DFT results

With r²SCAN, we obtain for the Nb-In compound Nb₅In (space group No. 123) (+3.6% biaxial strain in the (001) plane) an atomic volume of 19.3 Å^3/atom.

With r2SCAN+rVV10, we obtain for a random alloy of SnS0.25Se0.75 (space group Pnma) an atomic volume of 26.6 Å^3/atom.

Calculations on LiTiRhPb (space group F-43m) (+1% uniaxial strain along [001]) with PET-OMat-S (machine-learned potential) yield an atomic volume of 16.4 Å^3/atom.

With r²SCAN, we obtain for TiMnRhSn (space group F-43m) an atomic volume of 15.8 Å^3/atom.

With r2SCAN+rVV10, we obtain for the mercury tin selenide Hg₂SnSe₄ (space group No. 19) an atomic volume of 28.5 Å^3/atom. As measured, Hg2SnSe4 (I-4) has a volume of 27.55 Å³/atom (diffraction).

With LDA, we obtain for the Fe-Ir-Zn compound FeIr₂Zn (space group No. 166) (spins parallel) an atomic volume of 12.9 Å^3/atom.

Calculations on CrCsTeO₆ (space group No. 149) with r²SCAN yield an atomic volume of 16.9 Å^3/atom.

Calculations on the hafnium lead nitride Hf₂PbN (space group No. 194) with r²SCAN yield an atomic volume of 17.2 Å^3/atom.